DFT results

- La3YIn4S12 (space group Pm): PBEsol volume per atom 22.4 Å3/atom
- Ba2AlSnSe5 (space group Cmc21): r2SCAN+rVV10 volume per atom 28.9 Å3/atom
- Ca2N2F (space group #15): PET-MAD-S 1.6 (machine-learned potential) volume per atom 14.7 Å3/atom
- CsGe2VBr8 (space group #147): r2SCAN+U+rVV10 volume per atom 31.0 Å3/atom
- SrLa5In6 (space group Immm): r2SCAN volume per atom 31.4 Å3/atom
- Ti-Nb compound TiNb2 (space group #139): AM05 volume per atom 17.2 Å3/atom
- rubidium protactinium fluoride (Rb2PaF7) (space group #15): r2SCAN volume per atom 16.6 Å3/atom; vs measured: volume = 16.35 Å³/atom (100 K, diffraction)
- ytterbium copper iron oxide (YbCu3Fe4O12) (space group #204): r2SCAN+U volume per atom 10.0 Å3/atom; vs measured: volume = 9.75 Å³/atom (300 K, diffraction)
- CuSrP2O7 (space group #14): r2SCAN+U volume per atom 12.4 Å3/atom; vs measured: volume = 12.35 Å³/atom (293 K, diffraction)
- GaTlMg2Li2O6 (space group #5): HSE06 volume per atom 9.8 Å3/atom
- AlInF4 (space group C2/c): r2SCAN volume per atom 13.4 Å3/atom
- AlGa2N2P (space group #44): GAM volume per atom 14.4 Å3/atom